First-principles data

compound, space group, system, experiment, theory, remark, result
In4As3Te, I-42m, -, -, r2SCAN+rVV10, "metallic, and in good metals electrons carry most of the heat", K/G 5.01; P-wave velocity V_P 3.29 km/s; shear wave velocity 1.31 km/s; average sound velocity 1.48 km/s; Debye temperature 140 K; minimum lattice thermal conductivity 0.33 W/(m·K)
Co5 Se8, I-4m2, "neutral Se_Co defect (4-fold site), 26-atom host supercell", -, DFT-HSE06, -, electronic DOS in a window of about ±0.4 eV centered on the Fermi energy 0.256 states/eV per atom
La1 Na1 O6 Ti2, Pmn2_1, "neutral V_O defect (site 2 of 4), 40-atom host supercell", -, DFT-r2SCAN, -, maximum atomic displacement in the host lattice 0.157 Å
CuAu-type In0.5Ga0.5As, -, "Te_As-H_i, ordered alloy structure", -, DFT-HSE06, shallow levels aren't counted, highest stable q 2 e
Ag2HgSnTe4, I-42m, -, -, DFT-HSE06, -, calculated minimum direct band gap 0.27 eV; calculated E_g (with SOC) 0.00 eV
jadeite (NaAlSi2O6), -, -, "bulk modulus = 134 GPa (single crystal, high-pressure single-crystal X-ray diffraction)", DFT-r2SCAN, -, B_0 139 GPa
NbNi4, I4/m, -, -, DFT-r2SCAN, -, ΔE_f -0.17 eV atom⁻¹
ML PtSe2 on a TiSe2 electrode, -, -, -, r2SCAN+rVV10, -, unrelaxed work of separation W_sep 0.270 J/m^2; monolayer–substrate separation 3.34 Å; work function Φ of the contact 5.53 eV; change in E_vac after adding the 2D layer -0.158 eV
NiBi4, P4/nbm, -, -, r2SCAN+rVV10, -, product of resistivity and electron mean free path along the least favourable axis 17.1 ×10⁻¹⁶ Ω m²
Ag1 Au2 Ga2, P-3m1, -, -, DFT-HSE06, doubtful: it relaxed to a cell whose proportions differ from the given one's by over 8%, electronic DOS in a window of about ±0.2 eV centered on the Fermi energy 0.199 states/eV per atom
Au1 Mg5, P-62m, -, -, DFT-r2SCAN, -, interband part of Im ε(ω) at a photon energy of 0.5 eV 64; interband part of Im ε(ω) at a photon energy of 0.75 eV 26; interband part of Im ε(ω) at a photon energy of 1 eV 41; interband part of Im ε(ω) at a photon energy of 1.25 eV 66; interband part of Im ε(ω) at a photon energy of 1.5 eV 70; interband part of Im ε(ω) at a photon energy of 2 eV 23
Hf2 Se4 Ta1 Te2, P3m1, -, -, SCAN+rVV10, -, electronic DOS in a window of about ±0.4 eV centered on the Fermi energy 0.311 states/eV per atom
Au1 Bi1 Sn2, R3m, "(11-20) surface, film 6.4 angstroms in thickness", -, DFT-r2SCAN, doubtful, electronic DOS in a window of about ±0.2 eV centered on the Fermi energy 0.458 states/eV per atom
Al1 Pa1 Pt2, P6_3/mmc, -, -, DFT-r2SCAN, -, electronic density of states at the Fermi level N(E_F) 0.67 per eV per atom
Br4 Cl2 Cs1 Li1 Te1, C2, at p = 4 GPa, -, DFT-HSE06, -, V/N 30.1 Å3/atom
KNO2, Cm, -, -, DFT-HSE06, -, calculated energy band gap 4.54 eV